Calculated properties

Formula	Symmetry	Case	Functional	Theoretical VBM–CBM gap [eV]	experiment
RaPoO3	Pm-3m	-	r2SCAN+rVV10	0.00	-
GaSe	-	2D slab, under an in-plane biaxial strain of +2.25%	PBE0@PBE	2.92	-
KPO3	Pnma	-	HSE06	6.80	-
Ge3Si	P3m1	-4.5% biaxial strain in the (0001) plane	PBEsol0	0.88	-
zinc-blende ZnSe	F-43m	-2.4% biaxial strain in the (001) plane	GW (G0W0 from PBE)	2.40	ZnSe (F-43m): band gap = 2.7 eV (p-type)
TaSiCl8	Pm	-	HSE06	2.30	-
PbI2	Fd-3m	-	HSE06	3.37	PbI2 (P-3m1): band gap = 2.34 eV (298 K)
Pd2AsSe3	P2_1	-	r²SCAN	0.00	-
In2Al3As2P3	Cm	-	HSEsol	1.61	-
PtGaSe3	P3m1	-	HSE06	0.81	-
D4-ordered AgSbTe2	-	-	HSE06	0.00	AgSbTe2 (alloy, Fm-3m): band gap = 0.3 eV (optical reflectance)
KNbS2	R-3m	-	HSE06	1.26	-